Simulation summary

Task: estimate the r²SCAN result for Fe₃Hf₂Si (P6₃/mmc).
Answer: E_hull 0.0 meV atom⁻¹, cohesive energy Ec 5.71 eV/atom, total DOS at the Fermi energy 0.35 per eV per atom, band-structure Sommerfeld coefficient γ_band 4.92 mJ/(mol K²), mass density 10.8 g/cm³ and energy of formation including the spin-orbit interaction -0.487 eV/atom

Task: estimate the r²SCAN+rVV10 result for BrPaSe (Pmmn).
Answer: E_hull 96 meV atom⁻¹, cohesive energy Ec 5.20 eV/atom, total DOS at the Fermi energy 0.44 per eV per atom, band-structure Sommerfeld coefficient γ_band 3.15 mJ/(mol K²), mass density 7.23 g/cm³ and energy of formation including the spin-orbit interaction -1.517 eV/atom

Q: What does r²SCAN give for Ba2CuGa3Al4 (P-4m2)?
A: The E_hull is 61 meV atom⁻¹, the cohesive energy Ec is 3.44 eV/atom, the total DOS at the Fermi energy is 0.34 per eV per atom, the band-structure Sommerfeld coefficient γ_band is 8.1 mJ/(mol K²) and the mass density is 4.92 g/cm³.

Task: estimate the r²SCAN result for Zr2VNi9 (P4/mmm).
Answer: E_hull 68 meV atom⁻¹, cohesive energy Ec 5.13 eV/atom, total DOS at the Fermi energy 0.35 per eV per atom, band-structure Sommerfeld coefficient γ_band 9.8 mJ/(mol K²) and mass density 8.61 g/cm³

Q: What does r²SCAN+rVV10 give for AuCoSb₆ (C2/m)?
A: The E_hull is 77 meV atom⁻¹, the cohesive energy Ec is 3.22 eV/atom, the total DOS at the Fermi energy is 0.53 per eV per atom, the band-structure Sommerfeld coefficient γ_band is 10.00 mJ/(mol K²), the mass density is 7.94 g/cm³ and the energy of formation including the spin-orbit interaction is -0.023 eV/atom.

Task: estimate the r²SCAN result for CoGaMnRu (F4̄3m).
Answer: E_hull 23 meV atom⁻¹, cohesive energy Ec 4.54 eV/atom, total DOS at the Fermi energy 0.43 per eV per atom, band-structure Sommerfeld coefficient γ_band 4.00 mJ/(mol K²) and mass density 9.31 g/cm³

Task: estimate the PBEsol+DMFT result for D022 VPt3 (I4/mmm) (+1.5% uniaxial strain along [110], other dimensions held).
Answer: coefficient of the T-linear term in the electronic heat capacity 16.904 mJ/(mol K²)

Q: What does r²SCAN give for ThCr2Si2-type As₂BaRh₂?
A: The V(300 K) is 21.68 Å³ per atom, the theoretical density at a temperature of 300 K is 7.55 g/cm³, the bulk modulus without zero-point or thermal effects is 79 GPa, the 0 K bulk modulus is 78 GPa, the 300 K bulk modulus is 74 GPa and the heat capacity Cp at room temperature is 124.0 J/(mol K).
In the lab, it shows a heat capacity of 120 J/(mol K) (tetragonal ThCr2Si2 type, 300 K, heat capacity).

Q: What does PBEsol+DMFT give for a CoSiSr(100) slab (P4/nmm) (3.9 Å thin film)?
A: The coefficient of the T-linear term in the electronic heat capacity is 4.950 mJ/(mol K²).

Task: estimate the r²SCAN result for As₂CaNi (I4/mmm).
Answer: E_hull 49 meV atom⁻¹, cohesive energy Ec 3.87 eV/atom, total DOS at the Fermi energy 0.50 per eV per atom, band-structure Sommerfeld coefficient γ_band 4.68 mJ/(mol K²) and mass density 5.38 g/cm³

Task: estimate the r²SCAN+rVV10 result for AuI₆Rb₂ (P1̄).
Answer: E_hull 78 meV atom⁻¹, cohesive energy Ec 2.32 eV/atom, total DOS at the Fermi energy 0.16 per eV per atom, band-structure Sommerfeld coefficient γ_band 3.33 mJ/(mol K²), mass density 4.73 g/cm³ and energy of formation including the spin-orbit interaction -0.733 eV/atom

Q: What does r²SCAN give for Sr2Pt4CuAl3 (P-4m2)?
A: The E_hull is 34 meV atom⁻¹, the cohesive energy Ec is 5.03 eV/atom, the total DOS at the Fermi energy is 0.40 per eV per atom, the band-structure Sommerfeld coefficient γ_band is 9.4 mJ/(mol K²), the mass density is 9.43 g/cm³ and the energy of formation including the spin-orbit interaction is -0.899 eV/atom.

Q: What does r²SCAN give for IrNi₅Rh₆ (Cmmm)?
A: The E_hull is 43 meV atom⁻¹, the cohesive energy Ec is 5.22 eV/atom, the total DOS at the Fermi energy is 1.11 per eV per atom, the band-structure Sommerfeld coefficient γ_band is 31.4 mJ/(mol K²), the mass density is 12.05 g/cm³ and the energy of formation including the spin-orbit interaction is 0.031 eV/atom.

Q: What does r²SCAN give for As₂Cu₄Na (R3̄m)?
A: The E_hull is 2 meV atom⁻¹, the cohesive energy Ec is 3.39 eV/atom, the total DOS at the Fermi energy is 0.28 per eV per atom, the band-structure Sommerfeld coefficient γ_band is 4.62 mJ/(mol K²) and the mass density is 6.26 g/cm³.

Task: estimate the r²SCAN result for Ge₂Pd₃Sc (C2/m).
Answer: E_hull 61 meV atom⁻¹, cohesive energy Ec 4.70 eV/atom, total DOS at the Fermi energy 0.51 per eV per atom, band-structure Sommerfeld coefficient γ_band 7.20 mJ/(mol K²) and mass density 8.42 g/cm³

Task: estimate the r²SCAN result for Ag₅Cu (C2/m).
Answer: E_hull 59 meV atom⁻¹, cohesive energy Ec 2.98 eV/atom, total DOS at the Fermi energy 0.26 per eV per atom, band-structure Sommerfeld coefficient γ_band 3.66 mJ/(mol K²) and mass density 10.19 g/cm³

Task: estimate the PET-MAD corrected by r²SCAN, by thermodynamic integration result for Zr5Al3N (P63/mcm).
Answer: heat of fusion by a potential corrected by DFT 259.2 kJ/mol, solid-to-liquid volume change predicted by a DFT-corrected ML potential 4.7 % and melting point 2018 K

Task: estimate the PBEsol+DMFT result for Fe₃Re₁₃ (Amm2).
Answer: coefficient of the T-linear term in the electronic heat capacity 48.53 mJ/(mol K²)

Task: estimate the r²SCAN result for stannite Cu₂HgSiTe₄.
Answer: linear CTE α_avg (300 K) 9.953 ppm/°C, Gruneisen gamma at room temperature 1.142, constant-pressure heat capacity at room temperature 192.40 J/(mol K) and entropy at 298.15 K 335.52 J/(mol K)

Q: What does r²SCAN give for AgCa₂Zn₃ (Cm)?
A: The E_hull is 1 meV atom⁻¹, the cohesive energy Ec is 2.22 eV/atom, the total DOS at the Fermi energy is 0.55 per eV per atom, the band-structure Sommerfeld coefficient γ_band is 7.80 mJ/(mol K²) and the mass density is 5.02 g/cm³.

Task: estimate the r²SCAN result for Y6Ru2Al (Immm).
Answer: E_hull 22 meV atom⁻¹, cohesive energy Ec 4.89 eV/atom, total DOS at the Fermi energy 0.86 per eV per atom, band-structure Sommerfeld coefficient γ_band 18.18 mJ/(mol K²) and mass density 5.50 g/cm³

Task: estimate the PBEsol+DMFT result for IrMn₇ (Fm3̄m).
Answer: coefficient of the T-linear term in the electronic heat capacity 65.984 mJ/(mol K²)

Q: What does r²SCAN give for Cu₂Ga₃Mg₃ (Cmcm)?
A: The E_hull is 45 meV atom⁻¹, the cohesive energy Ec is 2.85 eV/atom, the total DOS at the Fermi energy is 0.31 per eV per atom, the band-structure Sommerfeld coefficient γ_band is 5.84 mJ/(mol K²) and the mass density is 5.01 g/cm³.

Task: estimate the r²SCAN result for Ge₃Nb₂Zr₃ (P6₃/mcm).
Answer: E_hull 19 meV atom⁻¹, cohesive energy Ec 6.00 eV/atom, total DOS at the Fermi energy 0.56 per eV per atom, band-structure Sommerfeld coefficient γ_band 10.64 mJ/(mol K²) and mass density 7.56 g/cm³

Task: estimate the r²SCAN result for Ge₃SY₅ (P6₃/mcm).
Answer: E_hull 21 meV atom⁻¹, cohesive energy Ec 5.20 eV/atom, total DOS at the Fermi energy 0.44 per eV per atom, band-structure Sommerfeld coefficient γ_band 9.36 mJ/(mol K²) and mass density 5.45 g/cm³

Task: estimate the r²SCAN result for Ag₃AlBi₃S₈ (R3̄m).
Answer: E_hull 58 meV atom⁻¹, cohesive energy Ec 3.27 eV/atom, total DOS at the Fermi energy 0.29 per eV per atom, band-structure Sommerfeld coefficient γ_band 10.3 mJ/(mol K²), mass density 6.13 g/cm³ and energy of formation including the spin-orbit interaction -0.368 eV/atom

Q: What does PBEsol+DMFT give for CoFeGa₂Mn₈ (P1̄)?
A: The coefficient of the T-linear term in the electronic heat capacity is 129.8 mJ/(mol K²).

Task: estimate the r²SCAN+rVV10 result for amorphous Ba40Al35Hf25 oxide (remark: a learned potential made the glass).
Answer: S_vib(300 K) 2.75 k_B per atom and E_ZPE 66.1 meV atom⁻¹

Task: estimate the r²SCAN result for La₂NiSi (Amm2).
Answer: E_hull 33 meV atom⁻¹, cohesive energy Ec 4.87 eV/atom, total DOS at the Fermi energy 0.66 per eV per atom, band-structure Sommerfeld coefficient γ_band 6.24 mJ/(mol K²) and mass density 6.26 g/cm³

Task: estimate the PBEsol+DMFT result for AlHfV (P4/nmm).
Answer: coefficient of the T-linear term in the electronic heat capacity 7.509 mJ/(mol K²)

Task: estimate the r²SCAN+rVV10 result for Cu₃N₂O₁₄Pb₂Se₂ (Cmc2₁).
Answer: heat capacity at 50 K and constant volume 122 J/(mol K), heat capacity at 100 K and constant volume 230 J/(mol K), heat capacity at 200 K and constant volume 345 J/(mol K), heat capacity at 298 K and constant volume 414 J/(mol K), heat capacity at 600 K and constant volume 511 J/(mol K) and heat capacity at 1000 K and constant volume 547 J/(mol K)

Q: What does r²SCAN give for HgMg₃Pt₂ (P4/mmm)?
A: The E_hull is 4 meV atom⁻¹, the cohesive energy Ec is 3.51 eV/atom, the total DOS at the Fermi energy is 0.26 per eV per atom, the band-structure Sommerfeld coefficient γ_band is 3.72 mJ/(mol K²), the mass density is 10.73 g/cm³ and the energy of formation including the spin-orbit interaction is -0.674 eV/atom.